Within PBEsol, quasi-harmonic to first order, CsBaBi (P63/mmc) is found to have a PBEsol coefficient of linear thermal expansion (CLTE) at room temperature, averaged over the three axes of 26.5 ppm/K, a PBEsol Grüneisen parameter γ at room temperature of 1.67 and a PBEsol thermal pressure coefficient at room temperature of 1.63 MPa/K.

Experimentally, MnWO4 (P2/c) has a linear thermal expansion coefficient of 7.7 10⁻⁶/K. MnWO4 (P2/c) was studied in PBEsol, quasi-harmonic to first order, where its PBEsol coefficient of linear thermal expansion (CLTE) at room temperature, averaged over the three axes equals 8.6 ppm/K, its average αL (PBEsol, 300–1000 K) equals 9.6 ppm/K, its PBEsol Grüneisen parameter γ at room temperature equals 1.17 and its PBEsol thermal pressure coefficient at room temperature equals 3.33 MPa/K.

LuNi2In intermetallic (Fm-3m) was studied in PBEsol, quasi-harmonic to first order, where its PBEsol coefficient of linear thermal expansion (CLTE) at room temperature, averaged over the three axes equals 14.2 ppm/K, its average αL (PBEsol, 300–1000 K) equals 14.7 ppm/K, its PBEsol Grüneisen parameter γ at room temperature equals 2.05 and its PBEsol thermal pressure coefficient at room temperature equals 5.27 MPa/K.

CuZn3 intermetallic (Cmcm) was studied in PBEsol, quasi-harmonic to first order, where its PBEsol coefficient of linear thermal expansion (CLTE) at room temperature, averaged over the three axes equals 21.0 ppm/K and its PBEsol Grüneisen parameter γ at room temperature equals 2.30.

In experiments on CuS (hexagonal covellite, P63/mmc), the linear thermal expansion coefficient is 15 10⁻⁶/K (along c, 300 to 700 K, powder X-ray diffraction). Within PBEsol, quasi-harmonic to first order, copper sulfide (CuS) (F-43m) is found to have a PBEsol coefficient of linear thermal expansion (CLTE) at room temperature, averaged over the three axes of 5.4 ppm/K, an average αL (PBEsol, 300–1000 K) of 6.7 ppm/K, a PBEsol Grüneisen parameter γ at room temperature of 0.69 and a PBEsol thermal pressure coefficient at room temperature of 1.56 MPa/K.

Within PBEsol, quasi-harmonic to first order, scandium aluminum carbide (ScAl2C2) (P-3m1) is found to have a PBEsol coefficient of linear thermal expansion (CLTE) at room temperature, averaged over the three axes of 7.9 ppm/K, an average αL (PBEsol, 300–1000 K) of 9.7 ppm/K, a PBEsol Grüneisen parameter γ at room temperature of 1.46 and a PBEsol thermal pressure coefficient at room temperature of 3.78 MPa/K.

fluorite-type NbH2 (Fm-3m) was studied in PBEsol, quasi-harmonic to first order, where its PBEsol coefficient of linear thermal expansion (CLTE) at room temperature, averaged over the three axes equals 4.9 ppm/K, its average αL (PBEsol, 300–1000 K) equals 8.7 ppm/K and its PBEsol Grüneisen parameter γ at room temperature equals 1.26.

half-Heusler FeTaSb (F-43m) was studied in PBEsol, quasi-harmonic to first order, where its PBEsol coefficient of linear thermal expansion (CLTE) at room temperature, averaged over the three axes equals 6.3 ppm/K, its average αL (PBEsol, 300–1000 K) equals 6.7 ppm/K and its PBEsol Grüneisen parameter γ at room temperature equals 1.61.

Within PBEsol, quasi-harmonic to first order, HoMg (Pm-3m) is found to have a PBEsol coefficient of linear thermal expansion (CLTE) at room temperature, averaged over the three axes of 14.8 ppm/K, an average αL (PBEsol, 300–1000 K) of 15.7 ppm/K and a PBEsol Grüneisen parameter γ at room temperature of 1.24.

Within PBEsol, quasi-harmonic to first order, calcium platinum arsenide (CaPtAs) (P6_3/mmc) is found to have a PBEsol coefficient of linear thermal expansion (CLTE) at room temperature, averaged over the three axes of 11.8 ppm/K, an average αL (PBEsol, 300–1000 K) of 12.2 ppm/K and a PBEsol Grüneisen parameter γ at room temperature of 1.31.

Experimentally, MoAlSi (TaSi2 type, P6222) has a linear thermal expansion coefficient of 8.9 10⁻⁶/K (along a, mean up to 800 C, X-ray lattice parameters). molybdenum aluminum silicide (MoAlSi) (Fdd2) was studied in PBEsol, quasi-harmonic to first order, where its PBEsol coefficient of linear thermal expansion (CLTE) at room temperature, averaged over the three axes equals 7.3 ppm/K, its average αL (PBEsol, 300–1000 K) equals 8.2 ppm/K, its PBEsol Grüneisen parameter γ at room temperature equals 1.55 and its PBEsol thermal pressure coefficient at room temperature equals 3.99 MPa/K.

Within PBEsol, quasi-harmonic to first order, LaTh3 intermetallic (Pm-3m) is found to have a PBEsol coefficient of linear thermal expansion (CLTE) at room temperature, averaged over the three axes of 13.5 ppm/K, an average αL (PBEsol, 300–1000 K) of 14.6 ppm/K, a PBEsol Grüneisen parameter γ at room temperature of 1.44 and a PBEsol thermal pressure coefficient at room temperature of 2.00 MPa/K.

Ni3InAs (P-6m2) was studied in PBEsol, quasi-harmonic to first order, where its PBEsol coefficient of linear thermal expansion (CLTE) at room temperature, averaged over the three axes equals 14.5 ppm/K, its average αL (PBEsol, 300–1000 K) equals 15.3 ppm/K, its PBEsol Grüneisen parameter γ at room temperature equals 2.25 and its PBEsol thermal pressure coefficient at room temperature equals 6.42 MPa/K.

As measured, HgTe (F-43m) has a linear thermal expansion coefficient of 4.6 10⁻⁶/K (300 K) and a Grüneisen parameter of -1.2 (limit T to 0 K, from thermal data). cinnabar HgTe (P3_121) was studied in PBEsol, quasi-harmonic to first order, where its PBEsol coefficient of linear thermal expansion (CLTE) at room temperature, averaged over the three axes equals 23.5 ppm/K and its PBEsol Grüneisen parameter γ at room temperature equals 1.57.

gadolinium manganese boride (GdMn2B6) (Immm) was studied in PBEsol, quasi-harmonic to first order, where its PBEsol coefficient of linear thermal expansion (CLTE) at room temperature, averaged over the three axes equals 5.5 ppm/K, its average αL (PBEsol, 300–1000 K) equals 7.4 ppm/K, its PBEsol Grüneisen parameter γ at room temperature equals 1.23 and its PBEsol thermal pressure coefficient at room temperature equals 3.77 MPa/K.

As measured, NbC (Fm-3m) has a linear thermal expansion coefficient of 6.84 10⁻⁶/K (face-centred cubic). rocksalt NbC (Fm-3m) was studied in PBEsol, quasi-harmonic to first order, where its PBEsol coefficient of linear thermal expansion (CLTE) at room temperature, averaged over the three axes equals 5.7 ppm/K, its average αL (PBEsol, 300–1000 K) equals 6.9 ppm/K and its PBEsol Grüneisen parameter γ at room temperature equals 1.92.

PaRu2P2 (P-3m1) was studied in PBEsol, quasi-harmonic to first order, where its PBEsol coefficient of linear thermal expansion (CLTE) at room temperature, averaged over the three axes equals 5.0 ppm/K, its average αL (PBEsol, 300–1000 K) equals 5.6 ppm/K, its PBEsol Grüneisen parameter γ at room temperature equals 1.32 and its PBEsol thermal pressure coefficient at room temperature equals 2.97 MPa/K.

Within PBEsol, quasi-harmonic to first order, strontium cadmium silicide (SrCd2Si2) (I4/mmm) is found to have a PBEsol coefficient of linear thermal expansion (CLTE) at room temperature, averaged over the three axes of 17.4 ppm/K, a PBEsol Grüneisen parameter γ at room temperature of 1.74, an a-axis thermal expansion coefficient at room temperature (PBEsol) of 14.6 ppm/K, a PBEsol linear thermal expansion coefficient along the b axis at room temperature of 14.6 ppm/K and a PBEsol thermal expansion coefficient of lattice parameter c at room temperature of 23.0 ppm/K.

Within PBEsol, quasi-harmonic to first order, niobium beryllium boride (NbBeB) (P-6m2) is found to have a PBEsol coefficient of linear thermal expansion (CLTE) at room temperature, averaged over the three axes of 5.3 ppm/K, an average αL (PBEsol, 300–1000 K) of 7.0 ppm/K, a PBEsol Grüneisen parameter γ at room temperature of 1.38 and a PBEsol thermal pressure coefficient at room temperature of 3.71 MPa/K.

calcium palladium silicide (CaPd2Si2) (I4/mmm) was studied in PBEsol, quasi-harmonic to first order, where its PBEsol coefficient of linear thermal expansion (CLTE) at room temperature, averaged over the three axes equals 12.4 ppm/K, its average αL (PBEsol, 300–1000 K) equals 13.2 ppm/K and its PBEsol Grüneisen parameter γ at room temperature equals 1.86.

Within PBEsol, quasi-harmonic to first order, NiSi2P3 (Cm) is found to have a PBEsol coefficient of linear thermal expansion (CLTE) at room temperature, averaged over the three axes of 2.7 ppm/K, an average αL (PBEsol, 300–1000 K) of 4.0 ppm/K, a PBEsol Grüneisen parameter γ at room temperature of 0.45 and a PBEsol thermal pressure coefficient at room temperature of 0.92 MPa/K.

tantalum oxide (TaO) (Pm-3m) was studied in PBEsol, quasi-harmonic to first order, where its PBEsol coefficient of linear thermal expansion (CLTE) at room temperature, averaged over the three axes equals 5.1 ppm/K, its average αL (PBEsol, 300–1000 K) equals 6.1 ppm/K and its PBEsol Grüneisen parameter γ at room temperature equals 1.55.

ordered Cs0.5Li0.5Br (P4/nmm) was studied in PBEsol, quasi-harmonic to first order, where its PBEsol coefficient of linear thermal expansion (CLTE) at room temperature, averaged over the three axes equals 50.4 ppm/K, its PBEsol Grüneisen parameter γ at room temperature equals 1.88 and its PBEsol thermal pressure coefficient at room temperature equals 2.31 MPa/K.

Nb6Zr3Ge2C7 (R-3m) was studied in PBEsol, quasi-harmonic to first order, where its PBEsol coefficient of linear thermal expansion (CLTE) at room temperature, averaged over the three axes equals 6.4 ppm/K, its average αL (PBEsol, 300–1000 K) equals 7.3 ppm/K, its PBEsol Grüneisen parameter γ at room temperature equals 1.72, its PBEsol thermal pressure coefficient at room temperature equals 4.35 MPa/K, its a-axis thermal expansion coefficient at room temperature (PBEsol) equals 3.6 ppm/K and its PBEsol linear thermal expansion coefficient along the b axis at room temperature equals 3.6 ppm/K.